Computed values

| crystal | symmetry | case | functional | remark | result | experiment |
|---|---|---|---|---|---|---|
| Co3ZrSi2 | #191 | - | r2SCAN | - | real part of the dielectric function at 633 nm 2.4; imaginary permittivity ε″ at 633 nm 20 | - |
| TlRb3Te2O8 | #164 | - | HSE06 | - | theoretical min. direct gap 3.98 eV; theoretical E_gap with SO coupling 3.41 eV; theoretical Eg^dir (with SOC) 3.94 eV | - |
| Ag5SF4 | #87 | - | r2SCAN | - | average volume of silver atoms by Bader partitioning 17.2 Å^3; average volume of sulfur atoms by Bader partitioning 18.3 Å^3; average volume of fluorine atoms by Bader partitioning 11.8 Å^3 | - |
| RuLa3C4 | #12 | - | r2SCAN | - | imaginary dielectric function ε2 (interband only) at 3 eV 8.6; imaginary dielectric function ε2 (interband only) at 5 eV 7.4 | - |
| fergusonite lanthanum niobate | - | Na(La), site fraction 1/4 | HSE06 | - | theoretical largest energy gap near the Fermi level 4.157 eV; theoretical gap between the highest occupied and lowest unoccupied levels 0.000 eV; total magnetization of the cell 2 Bohr magnetons; largest atomic spin magnetic moment 0.434 Bohr magnetons | undoped LaNbO4 (monoclinic fergusonite, C2/c): band gap = 4.35 eV (powder, UV-vis diffuse reflectance) |
| ZnPd2Mg8 | #12 | - | r2SCAN | - | B0 54 GPa | - |
| gaudefroyite (Ca4Mn3O15B3C) | - | - | r²SCAN+U | - | shear modulus μ 63.7 GPa; tensile modulus 161 GPa; lateral contraction ratio ν 0.26; D_calc 3.52 g/cm3; bulk modulus (K) 114 GPa; universal anisotropic index 0.01 | density = 3.44 g/cm³ (gaudefroyite) |
| GaZnAgTe3 | #8 | substitutional vanadium impurity at the Zn site | r²SCAN+rVV10 with HSE06 band edges | - | emission linewidth at 300 K for electron capture by the +1 charge state 0.25 eV | - |
| InAgRhLa2 | #11 | - | r2SCAN | - | DOS(EF) 0.67 per eV per atom | - |
| GaCu2Y2 | #15 | - | r2SCAN | - | main component Vzz of the EFG tensor at Ga -0.59 ×10²¹ V/m²; gallium electric field gradient (EFG) asymmetry parameter 0.38; unsigned quadrupole coupling constant (QCC) of Ga 2.45 MHz; highest Ga NQR frequency 1.26 MHz | - |
| trirubidium hydrogen diselenate | #15 | n-type carriers | HSE06 with spin–orbit coupling | - | thermopower S with 1e+18 carriers/cm³ at 600 K -502 uV/K; thermopower S with 1e+19 carriers/cm³ at 600 K -306 uV/K; thermopower S with 1e+20 carriers/cm³ at 600 K -130 uV/K | - |
| Sn2Ag3Au4(100) surface | #12 | 8.7 Å thick layer | r2SCAN | doubtful: the cells may differ in a second way, such as a distortion that only some of them made, so their differences needn't come from the stated change | surface energy γ 0.63 J/m2 | - |
| chalcopyrite zinc tin antimonide | - | - | r²SCAN+rVV10 | - | main component Vzz of the EFG tensor at Zn -0.33 ×10²¹ V/m²; zinc electric field gradient (EFG) asymmetry parameter 0.00; unsigned quadrupole coupling constant (QCC) of Zn 0.977 MHz; highest Zn NQR frequency 0.293 MHz; main component Vzz of the EFG tensor at Sn 0.48 ×10²¹ V/m²; tin electric field gradient (EFG) asymmetry parameter 0.00 | - |
| HfGe/O-terminated diamond(111) Schottky contact | - | - | r2SCAN | - | γ_int -5.30 J/m2 | - |
| Ru2CaSi | #62 | - | r2SCAN | - | average volume per atom 16.5 A^3/atom | - |
| CsZnCmS3 | #63 | - | r²SCAN+rVV10 | - | m*h,a 0.77 m₀; hole effective mass along b 6.3 m₀; mh* along c 9.0 m₀ | - |
| TiNbC2 | #123 | using the ZrTiC2 cell parameters | r²SCAN+D3(BJ)-ATM | - | (ρλ)_ab 10.32 10⁻¹⁶ Ω m²; out-of-plane (c-axis) ρλ product 9.958 10⁻¹⁶ Ω m² | - |
| C18H16O2 | #14 | - | HSE06 | - | theoretical min. direct gap 3.58 eV; theoretical E_gap with SO coupling 3.57 eV | - |
| Au2BaO4 | #88 | [001] axis strained uniaxially by +1.2% | PET-OMAD-S+D3(BJ) (machine-learned potential) | - | strain energy per atom 0.981 meV atom⁻¹; uniaxial stress σ (positive in tension) 1.860 GPa | - |
| Pd8Cr2Ge | #71 | - | r2SCAN | - | average volume of chromium atoms by Bader partitioning 10.9 Å^3; average volume of palladium atoms by Bader partitioning 16.8 Å^3; average volume of germanium atoms by Bader partitioning 12.0 Å^3 | - |
| Zr4AsN2S | #187 | - | r2SCAN | - | DOS(EF) 0.42 per eV per atom | - |
| CsLuSeTe | R3m | - | PET-MAD-S 1.6 (machine-learned potential) | - | E_f -1.75 eV atom⁻¹ | - |
| BiAgCa2Se4 | #10 | - | r²SCAN+rVV10 | - | n-type DOS effective mass 0.48 m₀; effective density of states at the conduction band edge at 300 K 8.2e+18 per cm³; energy of the next conduction band above the lowest one 0.67 eV; hole mass 0.60 m₀; DOS effective mass m*_DOS (holes) 1.0 m₀; effective valence band density of states (300 K) 2.7e+19 per cm³ | - |
| wollastonite-2M (calcium metasilicate) | - | F(O), at (0.24, 0.63, 0.01) on a 4e lattice site | HSE06 | - | charge-state transition level (-/+) referenced to the VBM 5.01 eV; charge-state transition level (-/+) under the CBM 1.70 eV | - |
| Rb3PdH5 | P4/mbm | interstitial Li, in equilibrium with the phases into which the crystal would decompose | r²SCAN with HSE06 band edges | further charges may be stable | formation energy at the VBM for charge state +1 -1.75 eV; formation energy at the VBM for charge state -1 4.78 eV | - |
| delafossite copper indium oxide | - | In(i), under the most favorable growth conditions for the defect | r²SCAN with HSE06 band edges | further charges may be stable | formation energy at the VBM for charge state +3 2.28 eV; formation energy at the VBM for charge state +2 2.14 eV; formation energy at the VBM for charge state +1 2.60 eV | - |
| ZnHg2Te3 | #9 | - | r²SCAN+rVV10 | - | shear modulus μ 17 GPa; tensile modulus 44 GPa | - |
| CeLi2P2 | #164 | valence-band holes | r²SCAN with spin–orbit coupling | The undoped crystal's own electrons and holes change the coefficient by 10 μV/K or more up to 10¹⁸ per cm³ at 600 K and up to 10¹⁹ at 900 K, and the second set's often at heavier doping and lower temperature too. Those values hang on the gap, and on giving electrons and holes the same relaxation time. r2SCAN usually makes a gap too narrow. HSE06 gives these bands a gap of 1.36 eV | maximum S²σ/τ at 300 K 39 ×10¹⁰ W/(m K² s); maximum S²σ/τ at 600 K 86 ×10¹⁰ W/(m K² s); maximum S²σ/τ at 900 K 110 ×10¹⁰ W/(m K² s) | - |
| ReO3Cl | P21/c | - | r²SCAN+rVV10 | - | theoretical min. direct gap 4.09 eV; theoretical E_gap with SO coupling 3.94 eV | - |
| RbCsGeSe3 | #12 | - | r²SCAN+rVV10 | - | n-type DOS effective mass 1.2 m₀; effective density of states at the conduction band edge at 300 K 3.4e+19 per cm³; energy of the next conduction band above the lowest one 0.64 eV; hole mass 2.3 m₀; DOS effective mass m*_DOS (holes) 2.5 m₀; effective valence band density of states (300 K) 9.9e+19 per cm³ | - |
| C13H20BrNO2 | #2 | - | r²SCAN+rVV10 shifted to the HSE06 gap | - | RI (λ = 589 nm, close to the ac-plane normal) 1.59; refractive index at 43° from [001] at a wavelength of 589 nm 1.75; n (λ = 589 nm, E at 33° to a) 1.83 | - |
| CuIr5Y6 | #71 | - | r2SCAN | - | first-neighbor distance r(Y–Ir) 2.95 Å; first-neighbor distance r(Y–Cu) 2.97 Å | - |